First-principles data

Formula, Symmetry, observed, Method, Mean atomic volume [Å^3/atom]
BaSn3S4, Pm, -, r2SCAN+rVV10, 26.4
Y2MgSn2, Immm, -, r²SCAN, 26.6
ZrCoIrAl, F-43m, -, r²SCAN, 15.1
AlAsO3, R-3, -, HSE06, 14.5
SrAgScTe3, C2/m, -, r2SCAN+rVV10, 29.6
Pt4Pd4Rh, I4/mmm, -, r²SCAN, 15.0
Ga2Ni3Mn, P4/mmm, -, r²SCAN, 12.1
C7H8Br2Pd, Pnma, -, r2SCAN+rVV10, 11.4
Hf3C2N, I4/mmm, -, optB86b-vdW, 12.1
SbSBr, Pnma, volume = 26.18 Å³/atom (diffraction), PBE0, 29.6
Bi2PbTeO8, Cmmm, -, r²SCAN, 14.8
LaBrCl2, P21/m, -, r2SCAN+rVV10, 27.7